According to r2SCAN+rVV10, F-43m InP(110) on Fdd2 Ag2O3(010) has a work of separation of 5.26 J/m², a shortest distance across of 1.51 Å and an interface dipole of -0.949 eV. According to DFT (r2SCAN), Pt(110)/β-Ga₂O₃(100) interface with Ge on the Ga site (1.89×10¹⁴ cm⁻²) (remark: a lone dopant may differ; an idealized interface; this method failed its lab check on Si and Ge) has an electron barrier of 0.44 eV and a hole barrier of 2.58 eV. According to r2SCAN+rVV10 with HSE06 band edges, the orthorhombic PbZrO₃(001)/cubic BaZrO₃(100) interface has a valence offset (film less substrate) of 0.625 eV and a conduction offset (film less substrate) of -0.520 eV. In the lab, La2Zr2O7 (Fd-3m) shows a Young's modulus of 236.2 GPa (polycrystal, 95.5% dense, pulse-echo) and a bulk modulus of 168 GPa (powder, synchrotron XRD in a diamond anvil cell). In the lab, La2Zr2O7 (pyrochlore, Fd-3m) shows a shear modulus of 94.2 GPa (ceramic, 298 K, fully dense value, ultrasonic pulse-echo), a Poisson's ratio of 0.268 (298 K, ultrasonic pulse-echo) and a density of 6.07 g/cm³ (single crystal, X-ray density, X-ray diffraction). According to DFT (r2SCAN), La₂Zr₂O₇ (No. 12) has a shear modulus of 22.3 GPa, a Young's modulus of 62.1 GPa, a Poisson ratio of 0.39, a density of 4.74 g/cm³, a hydrostatic bulk modulus of 86.1 GPa and a universal anisotropy index of 6.5. At the HSE06 + SOC level, Ag₂HgSnTe₃S (No. 8) shows a undoped conductivity over relaxation time (third, 300 K) of 0.00016 ×10¹⁸ per Ω m s, a undoped conductivity over relaxation time (third, 600 K) of 0.034 ×10¹⁸ per Ω m s and a undoped conductivity over relaxation time (third, 900 K) of 0.28 ×10¹⁸ per Ω m s. At the DFT (r2SCAN) level, 237Np Mössbauer spectroscopy of Na₄Np₃PuS₈ (No. 166) shows an isomer shift against NpAl2 (Np) of 22 mm/s. At the DFT (r2SCAN) level, SrNiZn₁₁ (No. 12) shows a mean Bader basin volume (Sr) of 17.5 Å³, a mean Bader basin volume (Ni) of 14.2 Å³ and a mean Bader basin volume (Zn) of 15.3 Å³. At the r2SCAN with HSE06 band edges level, the point defect F_S in CuAlSeS (No. 24) (under the most favorable growth conditions for the defect) shows a formation energy with Fermi level at valence band top (charge +1) of 0.68 eV, a formation energy with Fermi level at valence band top (charge 0) of 2.80 eV and a formation energy with Fermi level at valence band top (charge -1) of 4.55 eV. At the r2SCAN+rVV10 level, SiS (No. 36) (T = 600 K) shows a lattice thermal conductivity (a) of 9.1 W/(m K), a lattice thermal conductivity (b) of 0.64 W/(m K) and a lattice thermal conductivity (c) of 7.0 W/(m K). At the DFT (r2SCAN) level, SrGe₃ (No. 139) shows a states at the Fermi level of 0.38 per eV per atom. According to DFT-PBEsol, Hf₂TaNbGe₂ (No. 71) has a density of states within about 0.2 eV of the Fermi level of 0.451 states/eV per atom, a shear modulus (Hill average) of 66.62 GPa, a Young's modulus (Hill average) of 176.0 GPa, a Poisson's ratio (Hill average) of 0.321, a longitudinal speed of sound in a polycrystal of 4.581 km/s and a transverse speed of sound in a polycrystal of 2.353 km/s. At the DFT (r2SCAN) level, Sc₅CCl₈ (No. 12) shows an interband ε2 (3 eV) of 1.8 and an interband ε2 (5 eV) of 2.5.